HSE06 run on L10 FeNi, +1% biaxial strain in the (110) plane (remark: doubtful: it relaxed to a cell whose proportions differ from the given one's by over 8%) finished: total magnetic moment per atom = 2.06 μ_B/atom; vs observed: unstrained Fe0.5Ni0.5 (alloy, Fm-3m): saturation moment per atom 1.65 μB (magnetisation)
PBE0 run on tetragonal CaSr4O5 [I4/m, tetragonal] finished: total magnetic moment per atom = 0.00 μ_B/atom
r2SCAN run on rhombohedral Mo6TiSe8 [R-3, rhombohedral] finished: total magnetic moment per atom = 0.00 μ_B/atom
WC run on HfCrSi2C4 [P3m1] finished: total magnetic moment per atom = 0.23 μ_B/atom
r2SCAN+rVV10 run on monoclinic CsB3Se5 [P21, monoclinic] finished: total magnetic moment per atom = 0.00 μ_B/atom
r2SCAN+rVV10 run on trigonal TiGe2N4 [P-3m1, trigonal] finished: total magnetic moment per atom = 0.00 μ_B/atom
HSE06 run on orthorhombic magnesium tin nitride [Cmmm, orthorhombic] finished: total magnetic moment per atom = 0.00 μ_B/atom
r2SCAN run on orthorhombic PtLaGe2 [Cmcm, orthorhombic] finished: total magnetic moment per atom = 0.00 μ_B/atom
r2SCAN+rVV10 run on rhombohedral Ce3LaRb4Se8 [R-3m, rhombohedral] finished: total magnetic moment per atom = 0.06 μ_B/atom
r2SCAN+rVV10 run on orthorhombic Mo2SiS6 [Cmm2, orthorhombic] finished: total magnetic moment per atom = 0.00 μ_B/atom
r2SCAN run on A-site-ordered perovskite YCu3Mn4O12 [Im-3] finished: total magnetic moment per atom = 0.50 μ_B/atom; vs observed: saturation moment per atom 0.47 μB (distorted perovskite, NaMn7O12 type, 4.2 K, magnetisation isotherms)
r2SCAN run on orthorhombic Nb3Ti2C5 [Immm, orthorhombic] finished: total magnetic moment per atom = 0.00 μ_B/atom